Rb2PtC2 (P-3m1, no. 164), holes
functional: HSE06 + spin-orbit coupling
thermopower at 900 K for a doping level of 1e+18 cm⁻³: 741 μV/K
thermopower at 900 K for a doping level of 1e+19 cm⁻³: 545 μV/K
thermopower at 900 K for a doping level of 1e+20 cm⁻³: 346 μV/K
thermopower at 900 K for a doping level of 1e+21 cm⁻³: 139 μV/K

Ba5P4 (Pnma, no. 62)
functional: r2SCAN and r2SCAN+rVV10
ε_inf: 8.34
phonon contribution to the static permittivity: 13.5
refractive index: 2.89
linear birefringence: 0.046
below-gap reflectance: 0.236
α_e: 49.2 Å³ per formula unit

Nb3Ni (Pm-3n, no. 223), substitutional Co on the Ni site, 1 in 8
functional: r2SCAN-L
remark: doubtful: it includes the strain energy of another functional's geometry
energy of substitution: 0.11 eV

KCoAu3(CN)6 (P312, no. 149)
functional: r²SCAN
opposite-spin valence band edge below the VBM: 0.14 eV
E_CBM(opposite spin) − E_CBM: 0.68 eV

LiCuCoF6 (P42nm, no. 102)
functional: r2SCAN+U
calculated smallest direct gap: 1.76 eV

Sr5Nb4O15 (P-3c1, no. 165)
functional: r²SCAN
calculated band gap E_g: 3.42 eV
expt.: optical gap = 4.04 eV (at an unstated temperature, from the onset of diffuse reflectance, on a powder)

Ga4AlSb5 (R3m, no. 160)
functional: HSE06 + spin-orbit coupling
intrinsic Seebeck coefficient along the a axis at 600 K: -446 μV/K
intrinsic Seebeck coefficient along the a axis at 900 K: -311 μV/K
Seebeck tensor component S_cc at 600 K without doping: -275 μV/K
Seebeck tensor component S_cc at 900 K without doping: -199 μV/K

Ca2H3Br (P-3m1)
functional: r²SCAN
electron Fröhlich parameter α_e: 1.81
binding energy of the electron polaron: 148 meV
electron polaron mass: 1.0 m_e
hole Fröhlich coupling constant: 1.25
polaron binding energy for holes: 98 meV
polaronic hole mass: 0.37 m_e

tetragonal SrZnF4(001)/trigonal PbSb2O6(10-12) interface
functional: r2SCAN+rVV10 with HSE06 band edges
E_v(film) - E_v(substrate): -3.54 eV
E_c(film) - E_c(substrate): 0.898 eV

BaS3 (Aea2, no. 41), +2.4% uniaxial strain along [010]
functional: GGA-PBEsol
remark: doubtful
ε_s: 9.6

Pt2PdTeSe5 (Cm, no. 8)
functional: optPBE-vdW
remark: doubtful
density of states within about 0.2 eV of the Fermi energy: 0.312 states/eV per atom

NaGaSiO4 (P63, no. 173)
functional: r²SCAN
energy above the convex hull: 0.0 meV per atom
E_coh per atom: 5.37 eV/atom
calculated density: 3.39 g cm⁻³